Simulation summary

DFT-r2SCAN run on Ca3MgTe4 [P-43m] finished: atomic volume = 42 Å³/atom
DFT-r2SCAN run on Nb21Si8 [P4/mbm], no spin finished: atomic volume = 17 Å³/atom
DFT-r2SCAN run on Nb5Ru6Ga [C2/m] finished: atomic volume = 15 Å³/atom
DFT-PBEsol run on Y2P [P4/nmm] finished: atomic volume = 22 Å³/atom
r²SCAN+D3(BJ) run on Ba2OsBiO6 [R-3], +1.5% uniaxial strain along [1-100] (remark: not the ground state) finished: atomic volume = 15 Å³/atom
DFT-r2SCAN run on W3Mo3Re2Si16 [Pmmm] finished: atomic volume = 13 Å³/atom
DFT (LDA) run on MgSnAsP [I212121] finished: atomic volume = 25 Å³/atom
DFT-r2SCAN run on WMnCo [Imma] finished: atomic volume = 12 Å³/atom
DFT (LDA) run on CsLiTeCl6 [P312], at 6 GPa finished: atomic volume = 24 Å³/atom
DFT-r2SCAN run on Zn2(PO4)(OH) [P-1] finished: atomic volume = 11 Å³/atom; vs experiment: volume 10.82 Å³/atom (diffraction)
r²SCAN+rVV10 run on WNbS2Se2 [Cm] finished: atomic volume = 20 Å³/atom
PET-OMAD-S+D3(BJ) (machine-learned potential) run on ZrSeHBr [R3m] finished: atomic volume = 17 Å³/atom
r²SCAN+rVV10 run on Ba2HfTiSe6 [R-3m] finished: atomic volume = 27 Å³/atom
DFT-r2SCAN run on Ba2AlGaSn2H2 [P3m1] finished: atomic volume = 24 Å³/atom
r²SCAN+rVV10 run on Ba4SnAt4 [C2/m] finished: atomic volume = 50 Å³/atom
DFT-r2SCAN run on LaAgSbF [P4/nmm] finished: atomic volume = 21 Å³/atom
DFT (LDA) run on infinite-layer LaNiO2, -2.4% biaxial strain in the (001) plane finished: atomic volume = 12 Å³/atom
DFT-r2SCAN run on Mg2HfPt3 [P4/mmm] finished: atomic volume = 17 Å³/atom
DFT-PBEsol run on CsRbLi2I4 [Imm2] finished: atomic volume = 40 Å³/atom
DFT-r2SCAN run on LiAlGe7 [P-43m] finished: atomic volume = 21 Å³/atom
r²SCANh run on InAl7N8 [Cm] finished: atomic volume = 11 Å³/atom
DFT-HSE06 run on In2AsPO6 [R3m] finished: atomic volume = 16 Å³/atom
r²SCAN+rVV10 run on PbInSeI [P21/m] finished: atomic volume = 33 Å³/atom
DFT-PBEsol run on Hf8Ni4As3P [Cm], -0.75% biaxial strain in the (001) plane finished: atomic volume = 16 Å³/atom
SevenNet-0 (machine-learned potential) run on V6Pd2CuAu [Amm2], -1% uniaxial strain along [001] finished: atomic volume = 14 Å³/atom
DFT-r2SCAN run on ZrNbCo2 [P21/m] finished: atomic volume = 15 Å³/atom
DFT-PBEsol run on Si4GeSn3 [R3m], -1% biaxial strain in the (0001) plane finished: atomic volume = 25 Å³/atom
AM05 run on MgAg2SnSe4 [I-42m], +0.5% biaxial strain in the (100) plane finished: atomic volume = 27 Å³/atom
DFT-r2SCAN run on Co4As3P [Pm] finished: atomic volume = 13 Å³/atom
DFT-r2SCAN run on Ba2LaCu4Au [R-3m] finished: atomic volume = 26 Å³/atom
r²SCAN+rVV10 run on CsTbZnTeSe2 [Cmcm] finished: atomic volume = 33 Å³/atom
optB88-vdW run on VIr2Rh [P4/mmm], +2% biaxial strain in the (110) plane finished: atomic volume = 14 Å³/atom